1. ScHf2NbCo8 in R3m: r²SCAN density of electronic states at εF 0.70 per eV per atom
2. Zr5Sb3 in Pnma: r²SCAN closest Zr–Sb contact distance 2.83 angstrom
3. Mg7Rh3 in C2/m: r²SCAN density of electronic states at εF 0.46 per eV per atom
4. TiRu6Al5 in C2/m: vdW-DF2 average DOS within approximately ±0.4 eV of the Fermi level 0.753 states/eV per atom
5. NiGaAlO4 in P4122: r²SCAN+U+rVV10 (remark: without scattering by spins) a-axis lattice thermal conductivity κ_lat at 300 K (r2SCAN+U, phonon BTE) 40.02 W/(m·K), lattice thermal conductivity along the b axis at 300 K (BTE, r2SCAN+U) 40.02 W/(m·K), κL along c at 300 K (r2SCAN+U, phonon BTE) 41.74 W/(m·K), directionally averaged isotopically pure lattice thermal conductivity κ_lat at 300 K from the Boltzmann transport equation with r²SCAN+U 41.36 W/(m·K), phonon thermal conductivity κph in the direction where it is highest, from the Boltzmann equation with r2SCAN+U at 300 K 41.74 W/(m·K)
6. Mg7CdGa16Te16Se16 in C2: HSEsol magnetic moment 0.00 μ_B/atom
7. Ru2IrO6 in P321: r²SCAN Fermi-level density of states g(EF) in the presence of SOC 0.46 per eV per atom, E_coh (SOC) 5.00 eV per atom
8. Ga2AlN2P in P63mc: DFT-LDA calculated band-gap energy 0.00 eV
9. MgRuIrO6 in P-31c: r²SCAN Ru 4d orbital occupancy per atom 5.7, DOS-weighted average of E − EF over occupied Ru 4d states -4.38 eV, Ir 5d orbital occupancy per atom 6.4, DOS-weighted average of E − EF over occupied Ir 5d states -4.54 eV, O 2p orbital occupancy per atom 4.9, DOS-weighted average of E − EF over occupied O 2p states -4.23 eV
10. Mn2Ti3O8 in C2/m: r²SCAN+U modulus of elasticity in shear 40 GPa, modulus of elasticity 110 GPa
11. Sm5Ge3C in P63/mcm: r²SCAN dip position in the reflection spectrum 680 nm, dip reflectivity R_dip 40 %
12. PdCuGa2 in P4/mmm: r²SCAN electric field gradient Vzz at Pd -1.34 ×10²¹ V/m², electric field gradient asymmetry η at the palladium nucleus 0.00, magnitude of e²qQ/h at the Pd site 21.3 MHz, highest pure quadrupole resonance frequency of palladium 6.40 MHz, electric field gradient Vzz at Cu -2.05 ×10²¹ V/m², electric field gradient asymmetry η at the copper nucleus 0.00
13. SrSn3S4 in Pm, gadolinium-for-tin substitution, site 1a: 0.21 0 0.51: r²SCAN+rVV10 with HSE06 band edges (remark: further charges may be stable; 4f levels left out) (+1/0) CTL below the CBM 0.00 eV
14. SnVSe2 in P-6m2: r²SCAN closest V–Se contact distance 2.50 angstrom, closest Sn–Se contact distance 2.95 angstrom
15. In4Se3S in P63mc: r²SCAN+rVV10 mean In on-site force constant 131 N/m, mean Se on-site force constant 116 N/m, mean S on-site force constant 110 N/m
16. amorphous Al2O3 with a crystalline Ti3Al metal gate, with 4.5 O/nm² at the interface: r²SCAN with HSE06 band edges (remark: a learned potential made the glass; doubtful) ΦBp 4.809 eV
17. GdIrH6 in R-3m: r²SCAN ΔE_hull 40 meV/atom, cohesive energy Ec 3.67 eV per atom, density 8.64 g/cm^3, formation energy per atom including spin-orbit coupling -0.523 eV per atom
18. La6Ir2SeS3 in C2/m: r²SCAN+rVV10 CIELAB lightness 59, a* (CIELAB colour) -4, CIELAB b* (+ yellow, − blue) -12, metric chroma C*ab 13
19. YPd2Sn in P63/mmc: r²SCAN modulus of elasticity in shear 46.2 GPa, modulus of elasticity 122 GPa, transverse contraction ratio 0.32, density 8.67 g/cm^3, bulk modulus 114 GPa, A^U 0.09
20. β-Mn-type Mo3Al2C: r²SCAN (remark: metallic, and in good metals electrons carry most of the heat) Pugh's ratio B/G 2.57, P-wave velocity VP 6.95 km/s, speed of sound (transverse waves) 3.52 km/s, vm 3.95 km/s, Debye temperature (ΘD) 495 K, minimum lattice thermal conductivity 1.4 W/(m·K) [experiment: Debye temperature = 338 K (from the low-temperature heat capacity, on a polycrystal)]
21. Gd2Ni3Si5 in Ibam: r²SCAN single-crystal elastic constant C44 99.4 GPa, single-crystal elastic constant C55 87.7 GPa, single-crystal elastic constant C66 108 GPa
22. Mg2CuZn2 in Pmmn: r²SCAN Cu 3d orbital occupancy per atom 9.8, DOS-weighted average of E − EF over occupied Cu 3d states -3.40 eV, Zn 3d orbital occupancy per atom 10, DOS-weighted average of E − EF over occupied Zn 3d states -7.58 eV
23. ZnHg2Te3 in I212121: PET-OMat-S (machine-learned potential) ΔHf -0.16 eV per atom
24. Ca3Ir2Ga2 in Pbcm: r²SCAN B0 70 GPa